DFT results

Bi4 Mg5 Sr1 (space group P-3m1) / r²SCAN+rVV10 / bulk modulus B0 40 GPa
Cu4 Ir1 Nb1 (space group F-43m) / GGA-PBEsol / bulk modulus B0 228 GPa
Al4 Zn1 (space group R-3m) / r²SCAN / bulk modulus B0 92 GPa
Ca2 Ge3 Pt1 (space group P6/mmm) / r²SCAN / bulk modulus B0 70 GPa
B1 Ga3 Nb5 (space group P6_3/mcm) / r²SCAN / bulk modulus B0 185 GPa
Zr3Rh2PdZn2Al (space group Amm2) / r²SCAN / bulk modulus B0 149 GPa
KTiCl3 (space group P1) / r²SCAN+U+rVV10 / bulk modulus B0 17 GPa
BaNbS3 (space group P63/mmc) / r²SCAN / bulk modulus B0 53 GPa
Br5 Ca2 I1 K2 (space group Amm2) / PET-OMat-S+D3(BJ) (machine-learned potential) / bulk modulus B0 20 GPa
Mo1 N2 Nb1 (space group Pmc2_1) / SevenNet-0 (machine-learned potential) / bulk modulus B0 286 GPa
Ni3 Rh13 (space group Amm2) / r²SCAN / bulk modulus B0 258 GPa
mullite-type Bi2Fe4O9 / r²SCAN+U / bulk modulus B0 89 GPa; vs measured: bulk modulus 74 GPa (X-ray diffraction in a diamond anvil cell)
ZrAu3Al2 (space group P63/mmc) / r²SCAN / bulk modulus B0 142 GPa
O15 Pb5 Ti1 Zr4 (space group Cm) / r²SCAN / bulk modulus B0 125 GPa
Al1 Ti1 Zn1 (space group P6_3/mmc) / GGA-PBEsol / bulk modulus B0 119 GPa
ScHfIrZn (space group F-43m) / r²SCAN / bulk modulus B0 150 GPa
CaMgZn2Al (space group I-4m2) / r²SCAN / bulk modulus B0 55 GPa
SrMgPtGe2 (space group I-4m2) / PET-OMat-S (machine-learned potential) / bulk modulus B0 69 GPa
ordered InAs0.2Sb0.8 (space group Imm2) / GGA-PBEsol / bulk modulus B0 45 GPa
As1 Ga2 In2 Sb3 (space group Pmm2) / SG4 / bulk modulus B0 50 GPa
Lu2 Si4 Ta2 Ti1 (space group P4_12_12) / r²SCAN / bulk modulus B0 152 GPa
Cu1 Na1 O4 P1 (space group P2_1/c) / r²SCAN / bulk modulus B0 88 GPa
Po1 Sn5 Te4 (space group I4/m) / r²SCAN+rVV10 / bulk modulus B0 46 GPa
Pb6 S5 (space group C2/m) / r²SCAN+rVV10 / bulk modulus B0 48 GPa
Cu1 Fe4 Li1 O8 (space group P4_32_12) / r²SCAN+U / bulk modulus B0 172 GPa
As3 Sn1 Zn2 (space group Cc) / MACE-MPA-0 (machine-learned potential) / bulk modulus B0 53 GPa
Bi1 Ni1 O3 (space group R3) / r²SCAN+U / bulk modulus B0 137 GPa
Mg6 Ni16 Si7 (space group Fm-3m) / r²SCAN / bulk modulus B0 166 GPa
Ge2 Pt2 Zn1 (space group P-3m1) / HSE / bulk modulus B0 136 GPa
Ca3 In3 Ni1 Sn2 (space group P-62m) / r²SCAN / bulk modulus B0 54 GPa
Cr2 O8 Sr1 Zn1 (space group R-3) / r²SCAN / bulk modulus B0 62 GPa
Ag2 Cs1 Rb1 Te2 (space group P-3m1) / SevenNet-0+D3(BJ) (machine-learned potential) / bulk modulus B0 21 GPa